First-principles data

* CuInSe$_{2}$ (copper indium diselenide) (No. 156): PET-OMAD-S (machine-learned potential) lowest zone-center optical phonon frequency (negative if imaginary) 34.75 cm^-1, mean linear expansion coefficient α at room temperature 8.917 ppm/°C, α$_{⊥c}$(300 K) 17.13 ppm/°C, c-axis coefficient of thermal expansion (CTE) at room temperature -7.505 ppm/°C, Grüneisen constant γ at room temperature 0.899, Cp (300 K) 96.52 J/(mol K); vs experimental value: CuInSe2 (I-42d): linear thermal expansion coefficient 6.6 10⁻⁶/K, linear thermal expansion coefficient 9.15 10⁻⁶/K (in the basal plane, 300 K, powder X-ray diffraction), linear thermal expansion coefficient 7.89 10⁻⁶/K (along c, 273 K)
* Mo$_{2}$WAl (No. 123): PBEsol lowest zone-center optical phonon frequency (negative if imaginary) 138.9 cm^-1, mean linear expansion coefficient α at room temperature 6.496 ppm/°C, Grüneisen constant γ at room temperature 1.774, Cp (300 K) 95.76 J/(mol K), entropy at 298.15 K 125.80 J/(mol K)
* ordered Ge$_{0.2}$Si$_{0.8}$C (No. 44): r2SCAN lowest zone-center optical phonon frequency (negative if imaginary) 199.3 cm^-1, mean linear expansion coefficient α at room temperature 2.452 ppm/°C, Grüneisen constant γ at room temperature 0.741, Cp (300 K) 27.92 J/(mol K), entropy at 298.15 K 18.932 J/(mol K)
* Ba2BiI (R-3m): PET-OMAD-S (machine-learned potential) lowest zone-center optical phonon frequency (negative if imaginary) 50.71 cm^-1, mean linear expansion coefficient α at room temperature 27.70 ppm/°C, Grüneisen constant γ at room temperature 1.695, Cp (300 K) 103.08 J/(mol K), entropy at 298.15 K 224.28 J/(mol K)
* Mg$_{2}$TaN$_{3}$ (No. 36): PET-OMAD-S (machine-learned potential) lowest zone-center optical phonon frequency (negative if imaginary) 126.3 cm^-1, mean linear expansion coefficient α at room temperature 4.886 ppm/°C, Grüneisen constant γ at room temperature 0.784, Cp (300 K) 109.02 J/(mol K), entropy at 298.15 K 102.00 J/(mol K)
* GaAl2P2Sb (Imm2): PBEsol lowest zone-center optical phonon frequency (negative if imaginary) 67.06 cm^-1, mean linear expansion coefficient α at room temperature 3.393 ppm/°C, Grüneisen constant γ at room temperature 0.466, Cp (300 K) 131.46 J/(mol K), entropy at 298.15 K 165.36 J/(mol K)
* Au2Ag (Immm): PBEsol lowest zone-center optical phonon frequency (negative if imaginary) 70.92 cm^-1, mean linear expansion coefficient α at room temperature 14.83 ppm/°C, Grüneisen constant γ at room temperature 2.864, Cp (300 K) 76.62 J/(mol K), entropy at 298.15 K 136.17 J/(mol K)
* LaNiBN (No. 129): r2SCAN lowest zone-center optical phonon frequency (negative if imaginary) 118.5 cm^-1, mean linear expansion coefficient α at room temperature 10.95 ppm/°C, Grüneisen constant γ at room temperature 1.979, Cp (300 K) 83.56 J/(mol K), entropy at 298.15 K 92.28 J/(mol K)